DFT results

| compound | space group | case | experimental value | functional | coefficient of the T-linear term in the electronic heat capacity [mJ/(mol K²)] |
|---|---|---|---|---|---|
| hexagonal Ni5Pt | #187 | - | - | PBEsol+DMFT | 156.78 |
| rhombohedral CuRh | #166 | - | - | PBEsol+DMFT | 7.948 |
| tetragonal NbPt3 | #139 | -1.2% (001) biaxial strain | - | PBEsol+DMFT | 5.388 |
| monoclinic O6PdPt2Rh3 | #12 | - | - | PBEsol+DMFT | 4.87 |
| cubic CuFeHf2(110) | #225 | 8.9 Å thick | - | PBEsol+DMFT | 10.116 |
| V2Ni2GeSi | P4mm | - | - | PBEsol+DMFT | 19.944 |
| TaMoCN | R3m | - | - | PBEsol+DMFT | 3.728 |
| tetragonal Cr5Ir | #123 | - | - | PBEsol+DMFT | 19.686 |
| tetragonal Mn8V | #139 | - | - | PBEsol+DMFT | 102.24 |
| tetragonal PRuSr | #129 | - | - | PBEsol+DMFT | 4.929 |
| Ni2GaS3 | Cm | Cm order | - | PBEsol+DMFT | 10.920 |
| trigonal Ge2NbO6 | #162 | - | - | PBEsol+DMFT | 21.501 |
| C54-titanium disilicide (TiSi2) | - | - | Sommerfeld coefficient = 3.36 mJ/(mol K²) (from 1.6 to 22 K, from the heat capacity, on a single crystal) | PBEsol+DMFT | 2.898 |
| rhombohedral Co7FeSnTa3 | #160 | - | - | PBEsol+DMFT | 60.59 |
| orthorhombic Co3Ir3Nb2 | #38 | - | - | PBEsol+DMFT | 19.536 |
| monoclinic HfNiSi3 | #10 | - | - | PBEsol+DMFT | 2.235 |